TiMnSr3O7 (space group I4mm) / r²SCAN+U / net magnetization: 0.00 μ_B/atom
chalcopyrite CuGaSe2 (space group I-42d), +1.6% uniaxial strain along [100] / DFT (r2SCAN) / lowest ω_opt(Γ) (< 0 if imaginary): 64.90 cm^-1
ε-trinickel nitride, +2.4% equibiaxial strain in (10-10) / hybrid DFT (HSE06) / lowest ω_opt(Γ) (< 0 if imaginary): 131.3 cm^-1
Co2TaB2 (space group I4/mmm), (110) face, spin-unpolarized / DFT (r2SCAN) / workfunction: 4.33 eV
K2N3Br (space group P4/mbm), (201) face / DFT (r2SCAN) / γ_surf: 0.25 J m-2
scandium digermanide (ScGe2) (space group Cmcm), [001] axis strained uniaxially by +2.4% / MS1 / electronic density of states near the Fermi level (within about 0.2 eV): 0.373 states/eV per atom
SnMnZn (space group P4/nmm), lattice parameters set to MgMnSn values / DFT (r2SCAN) / net magnetization: 1.26 μ_B/atom
film of Rh(110) [Fm-3m] on InSb(110) [F-43m] / r²SCAN+rVV10 with HSE06 band edges (remark: this method failed a lab check: a barrier's change between two metals on one substrate) / electron barrier height: -0.14 eV / hole barrier height: 0.23 eV
ZnIrZr2 (space group P2_1/m) / DFT (r2SCAN) / reflectance dip wavelength: 480 nm / reflectance at the local minimum of the reflection spectrum: 44 %
anhydrous carnotite (VUKO6) / DFT (r2SCAN) / K/G: 2.17 / speed of longitudinal sound waves: 3.66 km s⁻¹ / sound velocity vT (shear mode): 1.95 km s⁻¹ / mean acoustic wave velocity: 2.18 km s⁻¹ / Debye temperature TD: 254 K / glass limit of κ_lat: 0.65 W/mK
Li10B14O25Cl2 (space group F23) / DFT (r2SCAN) / E_hull: 0.0 meV atom⁻¹ / cohesive energy: 6.01 eV atom⁻¹ / density ρ: 2.60 g/cc
AgBiP2Se6 (space group R-3) / r²SCAN+rVV10 / calculated smallest same-k valence-to-conduction gap with SOC: 1.29 eV [measured: smallest direct gap = 1.67 eV (at 20 K, by thermoreflectance, on a thin flake)]
Tl2Ga2AlSb5 (space group R3m) / hybrid DFT (HSE06) / electronic density of states near the Fermi level (within about 0.2 eV): 0.024 states/eV per atom
TaRaSe3 (space group P6_3/mmc) / r²SCAN+rVV10 / heat of formation: -1.53 eV atom⁻¹
Cu2Fe2Ge4O13 (space group P21/m) / r²SCAN+U / highest magnetic moment on any atom: 4.00 μ_B / μ_0M_s: 0.00 T / energy by which FM order is favored over the best competing order: -29 meV per magnetic atom [measured: ordered moment = 3.62 μB (monoclinic, antiferromagnetic state, for Fe, 1.5 K, neutron diffraction)]
SbSe (space group Cmce) / r²SCAN+D4 / net magnetization: 0.00 μ_B/atom